Calculated properties

## monoclinic Tl2SnS3 (C2/m, No. 12)
r²SCAN+rVV10 results
remark: without LO-TO splitting
highest zone-center phonon: 371 cm⁻¹

## LaGeSi (P63/mmc)
PET-OMAD-S (machine-learned potential) results
remark: without LO-TO splitting
highest zone-center phonon: 308 cm⁻¹

## Ru, at a pressure of 3 GPa
PBEsol results
remark: without LO-TO splitting
highest zone-center phonon: 274 cm⁻¹

## cubic Li2CuSb (F-43m, No. 216), under uniaxial strain of -2% in the [111] direction
PBEsol results
remark: without LO-TO splitting
highest zone-center phonon: 391 cm⁻¹

## tetragonal W2N (I41/amd, No. 141)
PBEsol results
remark: without LO-TO splitting
highest zone-center phonon: 653 cm⁻¹

## full-Heusler NbFe2Al (Fm-3m, No. 225)
PBEsol results
remark: without LO-TO splitting
highest zone-center phonon: 346 cm⁻¹

## HT-LiCoO2, (0001) in-plane biaxial strain of -1.5%
PET-OMAD-S (machine-learned potential) results
remark: without LO-TO splitting
highest zone-center phonon: 600 cm⁻¹
experimental value: unstrained LiCoO2 (rhombohedral layered, R-3m): highest zone-centre phonon = 595 cm⁻¹ (Raman spectroscopy)

## monoclinic PtSeO3 (C2/m, No. 12)
r²SCAN+rVV10 results
remark: without LO-TO splitting
highest zone-center phonon: 812 cm⁻¹

## trigonal MgZnTe2 (P3m1, No. 156)
PBEsol results
remark: without LO-TO splitting
highest zone-center phonon: 262 cm⁻¹

## NiAs-type MgS (P63/mmc)
PET-OMat-S (machine-learned potential) results
remark: without LO-TO splitting
highest zone-center phonon: 400 cm⁻¹
experimental value: MgS (Fm-3m): highest zone-centre phonon = 240 cm⁻¹ (infrared spectroscopy)

## CsCl-type RhAl, at a pressure of 6 GPa
PBEsol results
remark: without LO-TO splitting
highest zone-center phonon: 307 cm⁻¹

## CaNiCl3 (Pm-3m)
MACE-MPA-0 (machine-learned potential) results
remark: without LO-TO splitting
highest zone-center phonon: 281 cm⁻¹